Calculated properties

At the DFT-r2SCAN level, RbPuO4 (P4/mmm) shows a maximum local moment m_max of 1.03 Bohr magnetons, a magnetisation μ_0M of 0.00 T and an energy gain of the FM state over the most stable alternative spin configuration of -26.5 meV per magnetic atom.
At the DFT-HSE06 level, Fr2PaOF5 (#107) shows a calculated bandgap of 5.7 eV.
At the HSE06+D3 level, mercurous iodide (#166) shows an average volume per atom of 41 Å^3/atom. As measured, HgI (I4/mmm) has a volume of 34.92 Å³/atom (150 K, diffraction).
According to DFT-r2SCAN, the (211) surface of Zn16S15F (I-43m) has a specific surface energy of 0.5 J m-2.
At the PBE+U level, K2NiO2 (#139) (-3% biaxial strain in the (001) plane, other dimensions held) shows a highest spin magnetic moment among all atomic sites of 1.588 Bohr magnetons.
According to r²SCAN+rVV10, CsKZrO3 (C2/m) has a volumetric mass density of 5.07 g/cc, an energy relative to competing phases of 85 meV/atom and a cohesion energy of 5.36 eV/atom.
According to DFT-PBE, LuSF (#198) has a volumetric mass density of 6.83 g/cc, an energy relative to competing phases of 41 meV/atom and a cohesion energy of 5.67 eV/atom. In experiments on LuSF (hexagonal β, P63/mmc), the density is 6.73 g/cm³ (X-ray density).
At the r²SCANh level, Cr3MoS6 (#148) shows a r2SCANh band gap of 1.15 eV and a difference between the direct and fundamental band gaps (r2SCANh) of 0.17 eV.
At the DFT-r2SCAN level, ZrIrH6 (#216) shows a volumetric mass density of 6.90 g/cc, a cohesion energy of 3.64 eV/atom and a DOS at the Fermi level of 0.368 per eV per atom.
At the r²SCAN+rVV10 level, GeBrF (#62) shows an average volume per atom of 22 Å^3/atom.
According to r²SCAN+D3(BJ)-ATM, neutral Ir_i in anatase iridium oxide (30-atom cell, O-rich) (remark: doubtful: it includes the strain energy of another functional's geometry) has an energy of formation of 5.6 eV.
According to DFT-PBE, Eu2RhSi (#38) has a volumetric mass density of 7.28 g/cc, an energy relative to competing phases of 34 meV/atom, a cohesion energy of 4.17 eV/atom and a DOS at the Fermi level of 1.10 per eV per atom.
According to DFT-r2SCAN, Al2W2TeO12 (Cmm2) has an average volume per atom of 11 Å^3/atom.
At the DD-r²SCANH with spin-orbit coupling level, rubidium tantalate (#38) shows a calculated bandgap of 4.4 eV.
At the DFT (LDA) level, zinc-blende ZnS (F-43m) (at 10 GPa) shows a K_0 of 130 GPa. Measurements on ZnS (sphalerite, F-43m) at ambient pressure find a bulk modulus of 75.2 GPa.
At the VASP (PBE) level, GaN doped with carbon shows a trap energy E_T − E_V of 0.4524 eV, a log10(h⁺ capture coeff.) of -5.49 cm³/s, a DLTS signal peak temperature T_p of 198 K and a photoluminescence (PL) transition energy of 2.65 eV.